Simulation summary

r²SCAN shifted to the HSE06 gap run on SrCu2(SeO3)2Cl2 [No. 4] finished: optical absorption edge at 1 μm⁻¹ (direct transitions only) = 3.64 eV, calculated E_onset − Eg = 0.06 eV, optical absorption edge at 10 μm⁻¹ (direct transitions only) = 3.87 eV, direct-transition absorption coefficient α(589 nm) = 0.00 per μm, ideal solar cell efficiency for a 0.5 μm thick absorber with direct absorption only = 0.7 %
PBEsol run on Sb2O3 [No. 186] finished: hole effective mass mh* harmonically averaged over directions = 0.877 mₑ
HSE06+BSE run on LiGaCl3Br [No. 1] finished: binding energy E_bind of the lowest momentum-direct exciton = 2.137 eV, first bright exciton energy EX = 4.331 eV, refractive index at 589 nm including excitonic effects = 1.800
r²SCAN+rVV10 run on C14H11ErN2O11 [P-1] finished: elastic stiffness C11 = 120 GPa, elastic stiffness C12 = 17.4 GPa, elastic stiffness C13 = 25.9 GPa, elastic stiffness C22 = 46.9 GPa, elastic stiffness C23 = 16.0 GPa, elastic stiffness C33 = 37.1 GPa
r2SCAN run on Sc2(SeO3)3·3H2O [No. 161] finished: convex hull distance ΔE_hull = 0.0 meV/atom, atomisation energy per atom = 4.36 eV/atom, density ρ = 3.11 g/cm³
r²SCAN+rVV10 with HSE06 band edges run on ordered Mg0.5Zn0.5Se [No. 26], Al-for-Mg substitution (AlMg) finished: (+/0) CTL above the VBM = 2.96 eV, (+/0) CTL below the CBM = 0.04 eV
r²SCAN+D4 run on 1T-TiSe2 [No. 164] finished: mean atomic volume = 22 Å³/atom [experimental value: volume 21.60 Å³/atom (diffraction)]
r²SCAN+SOC run on LaPtPdAl2 [P4/nmm], (100) surface, 6.5 Å film finished: D(E) averaged from about 0.2 eV below to about 0.2 eV above EF = 0.610 states/eV per atom
r²SCAN+rVV10 run on Pnma LaAsTe(100) on P21/c La2Si2O7(001) finished: W_sep = 1.14 J/m², smallest cross-interface atomic separation = 2.35 Å, interface dipole barrier = -1.27 eV
r2SCAN run on CaBiMgO4 [No. 74] finished: average Bader volume per Ca atom = 13.9 Å^3, average Bader volume per Bi atom = 15.6 Å^3, average Bader volume per Mg atom = 5.0 Å^3, average Bader volume per O atom = 16.6 Å^3
r²SCAN with HSE06 band edges run on scheelite-type CaMoO4 [I41/a], Ca on Mo's site finished: (2-/4-) CTL above the VBM = 3.03 eV, (2-/4-) CTL below the CBM = 1.85 eV
PBEsol run on MgSn5 [No. 189], +2.25% axial strain in the [0001] direction finished: D(E) averaged from about 0.2 eV below to about 0.2 eV above EF = 0.500 states/eV per atom, tension-positive uniaxial stress = 1.483 GPa